[DFT-r2SCAN] CmTaO4 [P2/c]: total magnetic moment = 0.00 μB per formula unit
[r2SCAN+rVV10] film of K2PtS2(011) on BaMoO4(001): work of separation per unit area = 0.607 J/m2, minimum interfacial distance = 2.57 angstrom, interface dipole potential = -0.893 eV
[DFT-r2SCAN] Pt2GaCrO8 [Cmmm], at T = 600 K: median heat-carrier speed in the least thermally conductive direction = 2.5 km s⁻¹, κ-weighted median phonon lifetime for transport along the least conductive direction = 8.0 ps
[GW (G₀W₀@r2SCAN)] ordered Ga0.4Al0.6N [R3m], -1.2% (0001) biaxial strain: theoretical smallest direct gap = 4.605 eV; vs experiment: Ga0.4Al0.6N (alloy, P63mc): band gap 5.0 eV (film, 10 K, band-edge photoluminescence peak)
[DFT-HSE06] Ba2LaRuO6 [P-1], Si_Ru defect, sublattice concentration 1/4 (remark: not the ground state): substitution energy E_sub = -2.37 eV
[DFT-r2SCAN] Ca5Mg [P4/mmm]: main component Vzz of the EFG tensor at Mg = 0.05 ×10²¹ V/m², η of the EFG at Mg = 0.00, unsigned quadrupole coupling constant (QCC) of Mg = 0.248 MHz, highest NQR transition frequency for Mg = 0.074 MHz
[DFT-r2SCAN] aluminum nitride(11-20), top layer AlN, then AlN, from the bulk band edges: surface ionization potential = 6.16 eV; vs experiment: AlN (P63mc): surface ionisation energy 9.5 eV (air-exposed epitaxial film, unchanged after sputter and anneal, synchrotron ARUPS)
[DFT-r2SCAN] NbRu6Al5 [Cmmm]: λ at the reflectance dip = 690 nm, reflectance at the local minimum of the reflection spectrum = 33 %
[TASK] CsRbNaAs [P6_3mc], P = 1 GPa: theoretical smallest direct gap = 2.037 eV
[DFT (LDA)] LaYCN2O2 [P3m1]: theoretical energy gap = 3.66 eV
[DFT-PBEsol] Be8Ta3Ti [Fmmm] (remark: without LO-TO splitting): maximum zone-center phonon frequency (no LO-TO splitting) = 723 cm^-1
[r2SCAN+rVV10 with HSE06 band edges] Y3Au3Bi4 [I-43d], Mg_Y defect, in the growth environment that most promotes this defect: formation energy with the Fermi level at midgap = 0.95 eV
[DFT-r2SCAN] Ba3PaF10 [Cmcm]: average net Bader charge per Ba atom = 1.74 e, average net Bader charge per Pa atom = 2.92 e, average net Bader charge per F atom = -0.82 e
[DFT-HSE06] Sc2SnSe [Pmmn]: theoretical energy gap = 0.00 eV
[WC] BeZn3Se4 [P-43m] (remark: doubtful: it includes the strain energy of another functional's geometry): ΔEf = -0.69 eV per atom
[DFT-HSE06] CdZn3Se4 [P-4m2], Al on Zn's site, site 2f at 0.5 0.5 0.26: (0/+) charge transition level above the VBM = 2.09 eV, (0/+) charge transition level below the CBM = 0.02 eV